Simulation summary

With HSE06, we obtain for rhombohedral erbium oxyfluoride (remark: 4f levels left out) a theoretical smallest direct band-gap energy E_g,dir of 6.87 eV. With HSE06, we obtain for Rb₂BaSrBr₆ (rubidium barium strontium bromide) (space group P2₁/c) a theoretical smallest direct band-gap energy E_g,dir of 5.77 eV, a theoretical fundamental gap including spin–orbit effects of 5.61 eV and a theoretical SOC-corrected minimum direct gap of 5.61 eV. Calculations on AlHfVO6 (space group Pnc2) with r2SCAN yield a theoretical smallest direct band-gap energy E_g,dir of 2.04 eV. With HSE06, we obtain for RbTlPuSe3 (space group P21/m) a theoretical smallest direct band-gap energy E_g,dir of 0.91 eV. Calculations on OsSbAs (space group Pmn2₁) with HSE06 yield a theoretical smallest direct band-gap energy E_g,dir of 1.54 eV and a theoretical fundamental gap including spin–orbit effects of 1.01 eV. With HSE06, we obtain for CaHfS3 (space group Pnma) a theoretical smallest direct band-gap energy E_g,dir of 2.34 eV, a theoretical fundamental gap including spin–orbit effects of 2.28 eV and a theoretical SOC-corrected minimum direct gap of 2.28 eV. Calculations on Sr₂ZnHfSe₅ (strontium zinc hafnium selenide) (space group Cmc2₁) with HSE06 yield a theoretical smallest direct band-gap energy E_g,dir of 1.44 eV, a theoretical fundamental gap including spin–orbit effects of 1.27 eV and a theoretical SOC-corrected minimum direct gap of 1.35 eV. With HSE06, we obtain for VCl₂·2H₂O (space group C2/m) a theoretical smallest direct band-gap energy E_g,dir of 4.22 eV. With HSE06, we obtain for Cs₃YPu₂Se₆ (cesium yttrium plutonium selenide) (space group C2/m) a theoretical smallest direct band-gap energy E_g,dir of 2.43 eV. Calculations on RbY₃Hf₂O₉ (rubidium yttrium hafnium oxide) (space group P2₁/m) with r²SCAN+rVV10 yield a theoretical smallest direct band-gap energy E_g,dir of 4.25 eV. With HSE06, we obtain for KLiNpBr₆ (potassium lithium neptunium bromide) (space group P3̄1c) a theoretical smallest direct band-gap energy E_g,dir of 3.19 eV. Experimentally, Ga4SnS7 (Pc) has a band gap of 3.1 eV. Calculations on Ga4SnS7 (space group Pc) (on the r2SCAN structure) with an optimally tuned hybrid with spin-orbit coupling yield a theoretical smallest direct band-gap energy E_g,dir of 3.98 eV. Calculations on K₂MgNb₄O₈ (potassium magnesium niobium oxide) (space group R3̄m) with HSE06 yield a theoretical smallest direct band-gap energy E_g,dir of 2.39 eV, a volumetric mass density of 5.46 g/cc and a decomposition energy ΔE_d (compound minus competing phases) of 82 meV atom⁻¹. Measurements on Sc2S3 (Fddd) find a band gap of 2.78 eV. Calculations on Sc₂S₃ (scandium(III) sulfide) (space group C2/m) with GW (G0W0 from r²SCAN) yield a theoretical smallest direct band-gap energy E_g,dir of 2.95 eV, a quasiparticle residue at the top of the valence band of 0.76 and a quasiparticle weight at the conduction band minimum of 0.76. Calculations on IrBiAs (iridium bismuth arsenide) (space group P2₁/c) with r2SCAN yield a theoretical smallest direct band-gap energy E_g,dir of 0.40 eV and a theoretical fundamental gap including spin–orbit effects of 0.16 eV. As measured, CdTiO3 (R-3) has a density of 5.8 g/cm³ (ilmenite). As measured, CdTiO3 (R-3) has a band gap of 3.98 eV (film, 125.07 nm, UV-Vis transmission) and a band gap of 4.0 eV (film, 151.04 nm, UV-Vis transmission). Calculations on ilmenite cadmium titanate (space group R3̄) with r²SCANh yield a theoretical smallest direct band-gap energy E_g,dir of 4.52 eV, a theoretical fundamental gap including spin–orbit effects of 4.41 eV, a volumetric mass density of 5.90 g/cc and a decomposition energy ΔE_d (compound minus competing phases) of -27 meV atom⁻¹. Calculations on IrCs₂OCl₅ (space group Cmcm) with HSE06 yield a theoretical smallest direct band-gap energy E_g,dir of 2.85 eV. Calculations on Cd₂Mn₃O₈ (cadmium manganese oxide) (space group C2/m) with r²SCAN+U yield a theoretical smallest direct band-gap energy E_g,dir of 1.84 eV. With HSE06, we obtain for Ag₂BaSiTe₂Se₂ (space group C2) a theoretical smallest direct band-gap energy E_g,dir of 0.77 eV, a theoretical fundamental gap including spin–orbit effects of 0.78 eV and a theoretical SOC-corrected minimum direct gap of 0.78 eV. In the lab, NaInS2 (R-3m) shows a band gap of 2.3 eV. Calculations on NaInS2 (space group R-3m) with HSE06 yield a theoretical smallest direct band-gap energy E_g,dir of 3.03 eV and a theoretical fundamental gap including spin–orbit effects of 2.80 eV. With HSE06, we obtain for La₂Br₅ (lanthanum bromide) (space group P2₁/m) a theoretical smallest direct band-gap energy E_g,dir of 1.17 eV. When CdSr2Ge2OS6 (P-421m) is measured, the band gap is 2.95 eV (optical). Calculations on melilite-type CdSr₂Ge₂OS₆ (on the r2SCAN structure) with G0W0 from r²SCAN yield a theoretical smallest direct band-gap energy E_g,dir of 4.39 eV. With r2SCAN, we obtain for NaInSnF₆ (sodium indium tin fluoride) (space group P4₂nm) a theoretical smallest direct band-gap energy E_g,dir of 4.02 eV and a theoretical fundamental gap including spin–orbit effects of 3.96 eV. Calculations on Ca2SnSiAs4 (space group I-4) with HSEsol yield a theoretical smallest direct band-gap energy E_g,dir of 1.71 eV, a volumetric mass density of 4.22 g/cc and a decomposition energy ΔE_d (compound minus competing phases) of 106 meV atom⁻¹.